First-principles data

We ran r2SCAN on orthorhombic B₂C₁₄Ca (space group Cmm2, no. 35) and found that its magnetic moment per atom is 0.00 μB per atom.

When I-42d MgSiAs2(110) on I-42d CuAlSe2(110) is calculated with r2SCAN+rVV10 with HSE06 band edges (remark: this method missed its lab check), the valence-band edge of MgSiAs₂ above that of CuAlSe₂ is 0.18 eV and the conduction-band edge of MgSiAs₂ above that of CuAlSe₂ is -0.37 eV.

We ran r2SCAN+U on triclinic Cu₃V₂F₁₂·12H₂O (space group P1̄, no. 2) and found that its electron mass 9° off the [11̄0] direction is 43 mₑ.

When monoclinic C₅H₇ClN₂O₃S (space group P2₁/c, no. 14) is calculated with r2SCAN+rVV10, the average volume per atom is 10.7 Å³/atom. Measurements on it find a volume of 11.12 Å³/atom (293 K, diffraction).

When rhombohedral CeSe₂Tl (space group R3̄m, no. 166) is calculated with HSE06, the calculated electronic band gap is 2.11 eV.

When Cu₃Au(111) on Si₂N₂O(010) is calculated with r2SCAN+rVV10 (remark: this method failed its lab check), the reversible work per unit area to separate the interface into two free surfaces is 1.65 J m-2, the adhesion work (no more than twice the surface energy of the metal) is 1.65 J m-2 and the equilibrium wetting angle θ_eq is 89 °.

We ran r2SCAN on orthorhombic Pd₃Pt₂Sb (space group Cmmm, no. 65) and found that its interband ε_2 at 0.5 eV is 80, its interband ε_2 at 0.75 eV is 46, its interband ε_2 at 1 eV is 47, its interband ε_2 at 1.25 eV is 43, its interband ε_2 at 1.5 eV is 36 and its interband ε_2 at 2 eV is 22.

We ran r2SCAN on orthorhombic Ba₆Mg₅Sr (space group Immm, no. 71) and found that its C44 is 14.6 GPa, its C55 is 4.0 GPa and its C66 is 15.2 GPa.

When tetragonal Al₂GaTi (space group I4/mmm, no. 139) is calculated with LDA, the average volume per atom is 15.0 Å³/atom.

We ran r2SCAN on tetragonal Ir₄Sc₅Sn (space group P4/mmm, no. 123) and found that its interband ε_2 at 0.5 eV is 54, its interband ε_2 at 0.75 eV is 42, its interband ε_2 at 1 eV is 46, its interband ε_2 at 1.25 eV is 50, its interband ε_2 at 1.5 eV is 37 and its interband ε_2 at 2 eV is 17.

We ran PBEsol+DMFT on the (001) facet of monoclinic Co₂Cu₃Pt₂ (space group C2/m, no. 12) (film 11.9 angstroms in thickness) and found that its largest local d moment surviving at long times in the paramagnet is 1.845 Bohr magnetons and its largest instantaneous d-shell moment m_inst is 1.951 Bohr magnetons.

We ran r2SCAN on orthorhombic GeLaS₃ (space group Pna2₁, no. 33) and found that its La 5d electron count per atom (filled states) is 1.6, its La 4f electron count per atom (filled states) is 0.2, its occupied La 4f band centre relative to E_F is -2.42 eV, its Ge 4s electron count per atom (filled states) is 1.5, its occupied Ge 4s band centre relative to E_F is -8.43 eV and its Ge 4p electron count per atom (filled states) is 2.1.

We ran r2SCAN+rVV10 on Xe(111)/As₂S₃(010) and found that its work per unit area to separate the interface into two free surfaces is 0.155 J m-2, its shortest nearest-neighbor distance across the interface is 3.75 Å and its interface dipole (ID) is -0.0915 eV.

We ran r2SCAN with HSE06 band edges on I at the Te position (I_Te) in tetragonal F₂Sr₂Te (space group I4/mmm, no. 139) (remark: further charges may be stable) and found that its (1+/0) defect level above the top of the valence band is 2.97 eV and its (1+/0) defect level below the bottom of the conduction band is 0.15 eV.

When Fe on Ga's site next to interstitial F in wurtzite GaN (space group P63mc) is calculated with r2SCAN (remark: Fe_Ga–F_i(+1) can rearrange into a lower defect; Fe_Ga–F_i can rearrange into a lower defect; F_i can rearrange into a lower defect), the E_b for Fe_Ga⁰ + Fᵢ¹⁺ → (Fe_Ga-Fᵢ)¹⁺ (isolated defects minus complex) is 0.89 eV.

When Br at the S position (Br_S) in orthorhombic CsCuS₄ (space group P2₁2₁2₁, no. 19) (4a site at (0.18, 0.9, 0.1)) is calculated with DD-RSH-CAM, the (1+/0) defect level above the top of the valence band is 0.99 eV, the (1+/0) defect level below the bottom of the conduction band is 2.66 eV, the (0/1-) defect level above the top of the valence band is 1.69 eV and the (0/1-) defect level below the bottom of the conduction band is 1.97 eV.

We ran r2SCAN on triclinic CeHf₃O₈ (space group P1, no. 1) and found that its frequency-pressure slope of the highest phonon mode is 3.8 cm-1/GPa, its Grüneisen parameter of the highest-frequency mode is 1.11, its minimum Grüneisen coefficient of vibrational modes with wavenumbers of at least 50 cm-1 is 0.89 and its modulus of volume elasticity is 208 GPa.

When monoclinic Cl₆MgTlV (space group C2/c, no. 15) is calculated with r2SCAN+U+rVV10, the convex hull distance ΔE_hull is 27 meV/atom, the density is 3.38 g cm⁻³ and the formation energy with SOC is -1.613 eV per atom.

We ran r2SCAN on tetragonal Al₄Ge₂LaRu (space group P4/mmm, no. 123) and found that its magnitude of the Ru quadrupole coupling constant is 12.5 MHz, its highest NQR transition frequency for Ru is 3.76 MHz, its EFG tensor eigenvalue V_zz for Al is -3.10 ×10²¹ V/m², its η_Q(Al) is 0.93, its magnitude of the Al quadrupole coupling constant is 11.0 MHz and its highest NQR transition frequency for Al is 2.93 MHz.

We ran HSE06 on La at the Ba position (La_Ba) in orthorhombic Ba₂C₂F₃O₆Y (space group Pbcn, no. 60) and found that its (1+/1-) defect level above the top of the valence band is 5.68 eV, its (1+/1-) defect level below the bottom of the conduction band is 1.69 eV, its (1-/3-) defect level above the top of the valence band is 6.38 eV and its (1-/3-) defect level below the bottom of the conduction band is 0.98 eV.

We ran Boltzmann equation in r2SCAN on tetragonal AsBaFMn (space group P4/nmm, no. 129) (remark: without scattering by spins) and found that its κ_L,max/κ_L,min at room temperature (r2SCAN, BTE) is 1.67, its minimum principal component of κ_ph(300 K) from the BTE at the r²SCAN level is 4.15 W/mK and its average κ_L (r2SCAN, 300 K) is 6 W/mK.

When SnTeSe (space group Pmn21) is calculated with r2SCAN+rVV10, the occupied Te 5p band centre relative to E_F is -2.27 eV, the Se 4p electron count per atom (filled states) is 4.5 and the occupied Se 4p band centre relative to E_F is -2.42 eV.

We ran HSE06 on orthorhombic O₆PbPd₃ (space group Cmmm, no. 65) and found that its calculated electronic band gap is 0.00 eV.

We ran PBEsol+DMFT at 600 K with a fixed double counting, paramagnetic on orthorhombic Co₄La₃Ni₁₁ (space group Cmmm, no. 65) and found that its charge gap of the paramagnetic DMFT solution is 0.0 eV, its mass renormalisation factor within DMFT is 2.01, its Sommerfeld coefficient γ per formula unit from DMFT is 151.1 mJ/(mol K²), its highest DMFT-calculated instantaneous local moment along the quantization axis is 1.62 Bohr magnetons and its largest long-lived local moment along one axis in paramagnetic DMFT is 0.89 Bohr magnetons.